Computed values

Within r²SCAN+rVV10, In2S5 (space group Cc) (at 300 K) is found to have a κL,a of 1.1 W/m·K, a phonon thermal conductivity along b of 0.50 W/m·K and a lattice thermal conductivity κl in the c direction of 0.73 W/m·K. Within r²SCAN, Ca2MnWN4 (space group Pmn21) (at 600 K) is found to have a phonon thermal conductivity (κph) of 4.4 W/m·K, a phonon thermal conductivity of the isotopically pure crystal of 4.4 W/m·K, a polycrystalline lattice thermal conductivity (100 nm grain size) of 3.3 W/m·K, a lattice contribution to the thermal diffusivity of 1.8 mm²/s, an isochoric heat capacity per unit volume of 2.51 MJ/(m³ K) and a specific-heat-weighted anharmonic phonon linewidth in percent of frequency of 3.9. Within r²SCAN+rVV10, CaMg2BiAs (space group P3m1) (at 600 K) is found to have a phonon thermal conductivity (κph) of 1.7 W/m·K, a phonon thermal conductivity of the isotopically pure crystal of 1.7 W/m·K, a polycrystalline lattice thermal conductivity (100 nm grain size) of 1.3 W/m·K, a lattice contribution to the thermal diffusivity of 1.1 mm²/s, an isochoric heat capacity per unit volume of 1.55 MJ/(m³ K) and a specific-heat-weighted anharmonic phonon linewidth in percent of frequency of 3.8. kyanite (Al2SiO5) (at 300 K) was studied in r²SCAN, where its phonon thermal conductivity (κph) equals 23 W/m·K, its phonon thermal conductivity of the isotopically pure crystal equals 23 W/m·K, its polycrystalline lattice thermal conductivity (100 nm grain size) equals 12 W/m·K, its lattice contribution to the thermal diffusivity equals 8.5 mm²/s, its isochoric heat capacity per unit volume equals 2.76 MJ/(m³ K) and its specific-heat-weighted anharmonic phonon linewidth in percent of frequency equals 0.77. In experiments on Al2SiO5 (P-1), the thermal conductivity is 14.2 W/(m K) (kyanite, polycrystal, 298 K). Within r²SCAN+rVV10, SrCaSb (space group I4/mmm) (at 600 K) is found to have a κL,a of 2.4 W/m·K, a phonon thermal conductivity along b of 2.4 W/m·K and a lattice thermal conductivity κl in the c direction of 1.4 W/m·K. Ag2MnSiSe4 (space group Pmn21) (at 300 K) was studied in r²SCAN+rVV10, where its phonon thermal conductivity (κph) equals 0.49 W/m·K, its phonon thermal conductivity of the isotopically pure crystal equals 0.49 W/m·K, its polycrystalline lattice thermal conductivity (100 nm grain size) equals 0.42 W/m·K, its lattice contribution to the thermal diffusivity equals 0.31 mm²/s, its isochoric heat capacity per unit volume equals 1.59 MJ/(m³ K) and its specific-heat-weighted anharmonic phonon linewidth in percent of frequency equals 6.7. Sm3CuSiS7 (space group P63) (at 300 K) was studied in r²SCAN, where its phonon thermal conductivity (κph) equals 2.5 W/m·K, its phonon thermal conductivity of the isotopically pure crystal equals 2.5 W/m·K, its polycrystalline lattice thermal conductivity (100 nm grain size) equals 1.6 W/m·K, its lattice contribution to the thermal diffusivity equals 1.4 mm²/s, its isochoric heat capacity per unit volume equals 1.77 MJ/(m³ K) and its specific-heat-weighted anharmonic phonon linewidth in percent of frequency equals 1.7. Within r²SCAN+rVV10, LiAlP2S6 (space group C2/c) (at 600 K) is found to have a phonon thermal conductivity (κph) of 2.1 W/m·K, a phonon thermal conductivity of the isotopically pure crystal of 2.1 W/m·K, a polycrystalline lattice thermal conductivity (100 nm grain size) of 1.8 W/m·K, a lattice contribution to the thermal diffusivity of 1.1 mm²/s, an isochoric heat capacity per unit volume of 1.92 MJ/(m³ K) and a specific-heat-weighted anharmonic phonon linewidth in percent of frequency of 7.0. Within r²SCAN+rVV10, CaAgBi (space group P63mc) (at 300 K) is found to have a phonon thermal conductivity (κph) of 1.8 W/m·K, a phonon thermal conductivity of the isotopically pure crystal of 1.8 W/m·K, a polycrystalline lattice thermal conductivity (100 nm grain size) of 1.3 W/m·K, a lattice contribution to the thermal diffusivity of 1.2 mm²/s, an isochoric heat capacity per unit volume of 1.55 MJ/(m³ K) and a specific-heat-weighted anharmonic phonon linewidth in percent of frequency of 2.4. Within r²SCAN, La3CuGeS7 (space group P63) (at 600 K) is found to have a κL,a of 1.1 W/m·K, a phonon thermal conductivity along b of 1.1 W/m·K and a lattice thermal conductivity κl in the c direction of 1.5 W/m·K. Within r²SCAN, Cs2Cd(SeO3)2 (space group R-3m) (at 300 K) is found to have a κL,a of 1.5 W/m·K, a phonon thermal conductivity along b of 1.5 W/m·K and a lattice thermal conductivity κl in the c direction of 0.79 W/m·K. SrCrP2O7 (space group P21/c) (at 300 K) was studied in r²SCAN+U, where its phonon thermal conductivity (κph) equals 2.3 W/m·K, its phonon thermal conductivity of the isotopically pure crystal equals 2.3 W/m·K, its polycrystalline lattice thermal conductivity (100 nm grain size) equals 1.9 W/m·K, its lattice contribution to the thermal diffusivity equals 1.1 mm²/s, its isochoric heat capacity per unit volume equals 2.14 MJ/(m³ K) and its specific-heat-weighted anharmonic phonon linewidth in percent of frequency equals 1.8. Within r²SCAN, BaNi2S4 (space group P21/m) (at 300 K) is found to have a κL,a of 5.2 W/m·K, a phonon thermal conductivity along b of 6.5 W/m·K and a lattice thermal conductivity κl in the c direction of 3.3 W/m·K. Cu3TaTe3S (space group R3m) (at 600 K) was studied in r²SCAN+rVV10, where its κL,a equals 2.5 W/m·K, its phonon thermal conductivity along b equals 2.5 W/m·K and its lattice thermal conductivity κl in the c direction equals 2.3 W/m·K. Within r²SCAN, KGaPH (space group P3m1) (at 600 K) is found to have a κL,a of 2.5 W/m·K, a phonon thermal conductivity along b of 2.5 W/m·K and a lattice thermal conductivity κl in the c direction of 1.6 W/m·K. Within r²SCAN, Rb2GeF6 (space group P-3m1) (at 300 K) is found to have a κL,a of 1.2 W/m·K, a phonon thermal conductivity along b of 1.2 W/m·K and a lattice thermal conductivity κl in the c direction of 1.0 W/m·K. alpha-Si3N4 (space group P31c) (at 300 K) was studied in r²SCAN, where its κL,a equals 140 W/m·K, its phonon thermal conductivity along b equals 140 W/m·K and its lattice thermal conductivity κl in the c direction equals 180 W/m·K. In the lab, it shows a thermal conductivity of 59 W/(m K) (300 K). SnW2O8 (space group P2/c) (at 300 K) was studied in r²SCAN, where its κL,a equals 10 W/m·K, its phonon thermal conductivity along b equals 7.7 W/m·K and its lattice thermal conductivity κl in the c direction equals 10 W/m·K. Ba4NiSbO8 (space group Cmmm) (at 600 K) was studied in r²SCAN+U, where its κL,a equals 2.6 W/m·K, its phonon thermal conductivity along b equals 2.0 W/m·K and its lattice thermal conductivity κl in the c direction equals 2.7 W/m·K. Within r²SCAN+rVV10, WMoTe3Se (space group P-6m2) (at 300 K) is found to have a phonon thermal conductivity (κph) of 21 W/m·K, a phonon thermal conductivity of the isotopically pure crystal of 22 W/m·K, a polycrystalline lattice thermal conductivity (100 nm grain size) of 9.6 W/m·K, a lattice contribution to the thermal diffusivity of 13 mm²/s, an isochoric heat capacity per unit volume of 1.61 MJ/(m³ K) and a specific-heat-weighted anharmonic phonon linewidth in percent of frequency of 0.34. Mg3Hf2ZrN6 (space group C2/m) (at 300 K) was studied in r²SCAN, where its κL,a equals 15 W/m·K, its phonon thermal conductivity along b equals 13 W/m·K and its lattice thermal conductivity κl in the c direction equals 10 W/m·K. chalcopyrite MgSnSb2 (at 300 K) was studied in r²SCAN+rVV10, where its phonon thermal conductivity (κph) equals 7.8 W/m·K, its phonon thermal conductivity of the isotopically pure crystal equals 7.9 W/m·K, its polycrystalline lattice thermal conductivity (100 nm grain size) equals 2.9 W/m·K, its lattice contribution to the thermal diffusivity equals 6.8 mm²/s, its isochoric heat capacity per unit volume equals 1.15 MJ/(m³ K) and its specific-heat-weighted anharmonic phonon linewidth in percent of frequency equals 0.93. CaZnSi2N4 (space group I-4) (at 300 K) was studied in r²SCAN, where its κL,a equals 8.8 W/m·K, its phonon thermal conductivity along b equals 8.8 W/m·K and its lattice thermal conductivity κl in the c direction equals 7.8 W/m·K. Within r²SCAN, MgZrPd2Sb2 (space group I-42d) (at 600 K) is found to have a phonon thermal conductivity (κph) of 3.9 W/m·K, a phonon thermal conductivity of the isotopically pure crystal of 3.9 W/m·K, a polycrystalline lattice thermal conductivity (100 nm grain size) of 2.6 W/m·K, a lattice contribution to the thermal diffusivity of 2.0 mm²/s, an isochoric heat capacity per unit volume of 1.93 MJ/(m³ K) and a specific-heat-weighted anharmonic phonon linewidth in percent of frequency of 1.7.